DFT results

compound	symmetry	system	theory	cell volume per atom [Å3/atom]	measured
graphite (C)	P63/mmc	-	LDA	8.4	volume = 8.82 Å³/atom (diffraction)
GaAs (gallium arsenide)	-	-1.2% biaxial strain in the (001) plane	PET-MAD-S 1.6 (machine-learned potential)	22.5	unstrained GaAs (F-43m): volume = 22.59 Å³/atom (diffraction)
tetragonal RbCuF4	I4/mcm	-	r²SCAN	14.4	-
NaInS2	R-3m	-	r²SCAN	21.0	volume = 20.76 Å³/atom (diffraction)
orthorhombic LiGaTe2 (lithium gallium telluride)	Pna2_1	-	r2SCAN+D4	29.7	-
triclinic WSCl4 (tungsten thiotetrachloride)	P-1	-	r2SCAN+D4	26.4	volume = 26.27 Å³/atom (diffraction)
rhombohedral RbBiF6 (rubidium hexafluorobismuthate)	R-3	-	r²SCAN	16.7	volume = 16.93 Å³/atom (diffraction)
cubic V2O5 (vanadium pentoxide)	I2_13	-	r²SCAN	29.0	V2O5 (Pmmn): volume = 12.65 Å³/atom (diffraction)
NaVO3·H2O	P21	-	r²SCAN	11.0	-
tetragonal PaPt2	I4/mmm	-	r²SCAN	19.7	-
monoclinic Au3P3H4	C2/c	-	r²SCAN	22.3	-
A15 Ta3Sn	-	-	MS2	18.2	volume = 18.36 Å³/atom (diffraction)
orthorhombic Rb2AgCl3	Pnma	-	r2SCAN+rVV10	29.6	-
tetragonal TiInN2	P4/mmm	1 + 1 superlattice	r²SCAN	11.2	-
monoclinic Nd3CNCl2	Cm	-	r2SCAN+rVV10	22.0	-
Sr2VWO6	I4/m	-	r2SCAN+U	12.3	-
monoclinic NaOH (sodium hydroxide)	P2_1/m	-	r2SCAN+rVV10	9.7	volume = 10.98 Å³/atom (diffraction)
trigonal PdAuSn2	P-3m1	-	r²SCAN	21.4	-
tetragonal LaNiBN	P4/nmm	-	MACE-MPA-0 (machine-learned potential)	13.2	volume = 13.29 Å³/atom (diffraction)
VWN2	Imm2	-2% biaxial strain in the (010) plane	GGA-PBEsol	9.0	-
trigonal Mg2HgAs2	P3m1	-	r2SCAN+rVV10	21.5	-
trigonal In3NAs2	P3m1	-	PET-OMat-S (machine-learned potential)	24.8	-
GaAlN2	P3m1	+2% biaxial strain in the (11-20) plane	r²SCAN	11.2	-
NaCuCo2O4	P-3m1	-	r2SCAN+U	9.6	-
LiCuS	F-43m	-	r²SCAN	14.1	-
Al6SbP2As3	Cm	-	GFN1-xTB (tight binding)	22.0	-
γ-molybdenum monocarbide	P-6m2	-	MACE-MPA-0 (machine-learned potential)	10.3	-
tetragonal Cs2PbGeBr6	P4mm	-	r2SCAN+rVV10	37.4	-
Eu(OH)2	P-3m1	-	r²SCAN	12.6	-
rhombohedral NaInO2 (sodium indate)	R-3m	-	PET-MAD-S 1.6 (machine-learned potential)	15.1	-
Zr2TiCl6	Cm	-	r2SCAN+rVV10	20.7	-
Ba3Ir2B2	I4/mcm	-	r²SCAN	26.9	-